Computed values

With r2SCAN, we obtain for Ca2Tl2N [P-3m1] a colour CIELAB (L*) of 81, a colour CIELAB (a*) of -4, a colour CIELAB (b*) of 1 and a colour CIELAB (C*) of 4. Calculations on SnTe2 (tin ditelluride) [R-3m] (in the unit cell of TiTe2) with LDA (remark: without LO-TO splitting) yield a highest zone-center phonon of 152 cm⁻¹. Calculations on Mg on Y's site in Y3InO6 [R-3] with r²SCAN with HSE06 band edges (remark: further charges may be stable) yield a unpaired electrons (charge +1) of 0.00, a unpaired electrons (charge 0) of 1 and a unpaired electrons (charge -1) of 0.00. Calculations on ZrPdSn [F-43m] ((111) biaxial strain, ε = +2%) with optB88-vdW yield a volume of 22 Å³ per atom. Experimentally, unstrained ZrPdSn (F-43m) has a volume of 21.05 Å³/atom (diffraction). With r2SCAN, we obtain for Pd4InBi [C2/m] an elastic constant (C46) of -8.8 GPa. With r2SCAN, we obtain for Ca5Sn4 [C2/m] an elastic constant (C11) of 60.3 GPa, an elastic constant (C12) of 24.3 GPa, an elastic constant (C13) of 28.8 GPa, an elastic constant (C22) of 79.6 GPa, an elastic constant (C23) of 21.3 GPa and an elastic constant (C33) of 68.3 GPa. Calculations on brownmillerite-type Sr2MnGaO5 with r²SCAN+U shifted to the HSE06 gap yield a refractive index at 589 nm (along a) of 1.92, a refractive index at 589 nm (along b) of 2.05 and a refractive index at 589 nm (along c) of 2.02. Calculations on SrLaON [P4/mmm] with r²SCAN shifted to the HSE06 gap yield a theoretical onset above band gap of 0.27 eV, an onset of direct absorption at 10 per μm of 2.11 eV, a direct absorption at 589 nm of 10 per μm and an efficiency of an ideal solar cell 0.5 μm thick by direct absorption of 24.7 %. With r2SCAN, we obtain for V3RhAu [I4mm] (remark: The state that began with all its spins parallel has lost its moments, and lies 2.0 meV per spin above this order in r2SCAN, which is far less than parallel spins do in the model. So its spins don't follow the model, and none of these values can be relied on) a Curie Weiss temperature of -273 K. With HSE06 with spin–orbit coupling, we obtain for electrons in the conduction band of anti-Ruddlesden–Popper Ca4Bi2O a highest power factor over relaxation time (with a coefficient of at least 100 microvolt per K, 300 K) of 2.6 ×10¹⁰ W/(m K² s), a highest power factor over relaxation time (with a coefficient of at least 100 microvolt per K, 600 K) of 7.8 ×10¹⁰ W/(m K² s) and a highest power factor over relaxation time (with a coefficient of at least 100 microvolt per K, 900 K) of 35 ×10¹⁰ W/(m K² s). With r²SCAN with spin–orbit coupling, we obtain for KNaZrSe3 [C2/c] a r2SCAN gap with the coupling of 1.73 eV. With r²SCAN+U shifted to the HSE06 gap, we obtain for Mn2PaNbO8 [P1] a refractive index at 589 nm (at 28° from b) of 2.37, a refractive index at 589 nm (at 24° from c) of 2.48 and a refractive index at 589 nm (at 63° from a) of 2.56. Calculations on Mn3NpO6F2 [C2/m] with r²SCAN+U yield an electron effective mass of 2.50 electron masses. Calculations on In2GeS [I-42d] with the study of doping limits (r²SCAN, against HSE06's band edges) yield a n-type doping limit below the conduction-band bottom of -0.70 eV and a p-type doping limit above the valence-band top of 0.42 eV. With r2SCAN, we obtain for Sc8As4Se3 [C2/m] an elastic constant (C46) of 0.6 GPa. Calculations on RbUTiO5 [C2/c] with r²SCAN+U yield a largest spin moment within a sphere of 0.90 μB, a mean spin splitting in the top 1 eV of filled states of 0.004 eV and a mean spin splitting in the bottom 1 eV of empty states of 0.027 eV.